Task: estimate the r2SCAN meta-GGA result for HfZrAgAu in P4mm.
Answer: mean ε2 over 800–2500 nm (interband only, no Drude term) 16

Q: What does r2SCAN+rVV10 give for monoclinic SrCl₂·2H₂O in C2/c?
A: The O–H nearest-neighbor distance is 0.98 Å, the H–Cl nearest-neighbor distance is 2.08 Å and the Sr–O nearest-neighbor distance is 2.64 Å.

Task: estimate the r2SCAN meta-GGA result for tetragonal Ag₅ScF₈ in I4̄.
Answer: mean Bader basin volume V_Bader of Ag 16.5 Å^3, mean Bader basin volume V_Bader of Sc 8.0 Å^3 and mean Bader basin volume V_Bader of F 11.2 Å^3

Task: estimate the r2SCAN meta-GGA result for tetragonal Rb₂KZnF₆ in I4/m.
Answer: density of electronic states at εF 0.73 per eV per atom

Q: What does r2SCAN+U+rVV10 shifted to the HSE06 gap give for triclinic TlFeBr₅ in P1̄?
A: The n∞ is 2.11, the clamped-ion dielectric permittivity ε(∞) is 4.44, the refractive index n (λ = 589 nm) is 2.39, the birefringence in the long-wavelength limit is 0.254, the birefringence Δn at 589 nm is 0.426 and the direct-transition absorption onset at α = 1 × 10⁴ cm⁻¹ is 2.29 eV.

Q: What does DFT (PBEsol) give for rhombohedral SrPdCl₆ in R3̄ (remark: without LO-TO splitting)?
A: The maximum zone-center phonon frequency (no LO-TO splitting) is 334 cm-1.

Q: What does DFT-LDA give for CsCl-type PdIn (uniaxial [110] strain of -1.6%)?
A: The lowest zone-centre optic mode frequency (negative when imaginary) is 142.0 cm-1.

Q: What does r2SCAN and r2SCAN+rVV10 give for tetragonal Ba₄BiSbO in I4mm?
A: The clamped-ion dielectric permittivity ε(∞) is 8.36, the lattice contribution to the permittivity ε_latt is 13.2, the refr. index is 2.89, the optical anisotropy Δn is 0.093, the below-gap reflectance is 0.236 and the electronic polarizability αe is 43.5 Å³ per formula unit.

Q: What does r2SCAN+U give for the (010) surface of Ni27Os2O30 in P-1 (on: cation)?
A: The adsorption energy for CO bound to a cationic metal or metalloid centre is -1.62 eV.

Task: estimate the r2SCAN meta-GGA result for tetragonal ordered Mg₄In₀.₅Ga₂.₅ in I4̄.
Answer: width of the hyperbolic region 0.00 eV and mean ε2 over 800–2500 nm (interband only, no Drude term) 91

Q: What does r2SCAN+rVV10 give for orthorhombic cadmium tellurite in Pnma?
A: The total magnetic moment per atom is 0.0 μB/atom.

Task: estimate the HSE06 hybrid DFT result for monoclinic Cs₂CaPaS₄ in P2/m.
Answer: computed direct gap Eg^dir 1.85 eV

Q: What does r2SCAN+rVV10 with HSE06 band edges give for the PbSe(110)/Ta₃N₅(001) interface?
A: The band offset VBM(film) − VBM(substrate) is 0.846 eV.

Q: What does r2SCAN meta-GGA give for orthorhombic SrCu₃O₄ in Cmmm (T/K = 600)?
A: The phonon frequency below which 50% of the heat is carried for a grain size of 100 nm is 100 cm-1 and the phonon frequency below which 90% of the heat is carried for a grain size of 100 nm is 272 cm-1.

Q: What does r2SCAN meta-GGA give for CaAu2Si in Cmcm?
A: The ε2 at 0.5 eV excluding the intraband (Drude) term is 37, the ε2 at 0.75 eV excluding the intraband (Drude) term is 35, the ε2 at 1 eV excluding the intraband (Drude) term is 36, the ε2 at 1.25 eV excluding the intraband (Drude) term is 25, the ε2 at 1.5 eV excluding the intraband (Drude) term is 16 and the ε2 at 2 eV excluding the intraband (Drude) term is 13.

Task: estimate the r2SCAN meta-GGA result for monoclinic ordered Rb₀.₅Na₀.₅Ag₂AuS₂ in C2/m.
Answer: average volume per atom 27 Å3/atom

Task: estimate the HSE06 hybrid DFT result for titanium dioxide-II in Pbcn.
Answer: computed band gap 4.2 eV
When TiO2 (Pbcn) is measured, the band gap is 3.18 eV (powder, nanostructure, valence-loss EELS and UV-VIS diffuse reflectance).

Task: estimate the r2SCAN meta-GGA result for Ti₅Si₃ deposited on CdSe(0001̄).
Answer: interfacial energy γ -0.113 J/m²

Task: estimate the r2SCAN meta-GGA result for orthorhombic Ti₅AuZn₆ in Immm.
Answer: mean Bader basin volume V_Bader of Ti 12.1 Å^3, mean Bader basin volume V_Bader of Au 22.1 Å^3 and mean Bader basin volume V_Bader of Zn 17.0 Å^3

Q: What does HSE06 hybrid DFT give for oxygen-site fluorine in cuprite (cuprous oxide)?
A: The free-to-bound emission linewidth at 300 K (electron capture in charge state 0) is 0.20 eV.

Task: estimate the r2SCAN shifted to the HSE06 gap result for orthorhombic FrTl₂F₇ in Cmmm.
Answer: n∞ 1.64, clamped-ion dielectric permittivity ε(∞) 2.69, refractive index n (λ = 589 nm) 1.67, birefringence in the long-wavelength limit 0.025, birefringence Δn at 589 nm 0.028 and Vd 33

Task: estimate the r2SCAN+rVV10 result for a film of Ni₂In₃(0001) on Al₄C₃(0001).
Answer: minimum interfacial distance 2.55 Å and interfacial dipole 1.07 eV

Task: estimate the DFT-LDA result for tetragonal tantalum arsenide in I4₁md (sheared by +3% between the [001] and [110] axes).
Answer: lowest zone-centre optic mode frequency (negative when imaginary) 126.8 cm-1

Task: estimate the r2SCAN+rVV10 result for trigonal CaMg₂Bi₂ in P3̄m1.
Answer: bulk elastic modulus 40 GPa
Experimentally, it has a bulk modulus of 37 GPa (synchrotron XRD in a diamond anvil cell).

Q: What does r2SCAN meta-GGA give for tetragonal Sc₂RuGa in P4/mmm?
A: The mean atoms-in-molecules (AIM) charge on Sc is 1.48 e, the mean atoms-in-molecules (AIM) charge on Ru is -1.78 e and the mean atoms-in-molecules (AIM) charge on Ga is -1.19 e.

Q: What does r2SCAN meta-GGA give for Zr2Pd2GaBi in I-42d?
A: The average second-order on-site IFC of Zr atoms is 158 N/m, the average second-order on-site IFC of Pd atoms is 149 N/m, the average second-order on-site IFC of Ga atoms is 99 N/m and the average second-order on-site IFC of Bi atoms is 161 N/m.

Task: estimate the rMS-RPBEl result for tetragonal LaCu₂BiO₂Se₂ in P4mm (remark: doubtful: the gap is so narrow that the bands may be inverted).
Answer: electron band mass 0.15 m₀

Task: estimate the r2SCAN meta-GGA result for In in place of Ge or Si at the interface of Ti5Si3(0001) on Si0.5Ge0.5(111) (1.88×10¹⁴ per cm²) (remark: another sort of site lies lower; the contact is strongly strained; an idealized interface; this method failed its lab check).
Answer: energy with respect to the main interfacial site when replacing germanium in the first atomic layer of Si₀.₅Ge₀.₅ 0.61 eV, site energy when replacing titanium in the interior of Ti₅Si₃, with the main interface site taken as zero 0.69 eV and site energy when replacing silicon in the interior of Ti₅Si₃, with the main interface site taken as zero 1.77 eV

Q: What does r2SCAN meta-GGA give for orthorhombic V₅As in Cmmm?
A: The arsenic electric field gradient (Vzz) is -2.05 ×10²¹ V/m², the electric field gradient asymmetry η at the arsenic nucleus is 0.21, the abs(CQ) for As is 15.4 MHz and the highest As NQR frequency is 7.77 MHz.

Task: estimate the r2SCAN meta-GGA result for trigonal Ni₂In₃ in P3̄m1 (uniaxial [112̄0] strain of +1.5%).
Answer: mean lateral strain ε_lat -0.427 %

Q: What does r2SCAN+U give for huntite-type lanthanum iron borate?
A: The energy above the hull (EAH) is 15 meV per atom and the ρ is 4.36 g/cm3.

Task: estimate the HSE06 hybrid DFT result for tetragonal Al₂SiTe in I4̄2d.
Answer: ΔHf -0.2 eV per atom